Measured properties

formula	volume of the conventional unit cell (measured) [Å³]
SrH18O10 (P4/ncc, Z = 4, 20 K, diffraction)	929.6
RbAmCO5 (P63/mmc, 16 atoms per cell)	237.5
Na2SO3 (P-3, 12 atoms per cell, single crystal, X-ray diffraction)	159.5
TiNb3S6 (P6322, Z = 2, single crystal, single-crystal X-ray diffraction)	354.6
ZnSb (orthorhombic ZnSb, Pbca, 16 atoms per cell, 300 K, powder XRD)	389.5
Bi14PdBr16 (P-1, 31 atoms per cell, diffraction)	1086
ZrN (cubic, Fm-3m, 8 atoms per cell, 298 K)	94.82
Bi2Te3 (tetradymite, R-3m, hexagonal axes, Z = 3, 298 K)	507.2
CaC6 (rhombohedral stage-1 graphite intercalation compound, R-3m, hexagonal axes, 21 atoms per cell, hexagonal setting, quoted from earlier structure work)	220.7
CaGeO3 (orthorhombic GdFeO3-type perovskite, Pnma, 20 atoms per cell, single crystal, 300 K, Pbnm setting, single-crystal X-ray diffraction)	206.5
Ce2Ni7 (P63/mmc, Z = 4, diffraction)	517.4
GeTe (NaCl type, Fm-3m, Z = 4, 663 K, Te-rich side)	215.1
EuMnO3 (Pnma, 20 atoms per cell, diffraction)	233.3
Tl3AgI5 (P-62c, Z = 4, diffraction)	1276
YbSbPd (F-43m, 12 atoms per cell, diffraction)	269.1
VN (B1 (rock-salt), Fm-3m, 8 atoms per cell, approximate composition)	70.44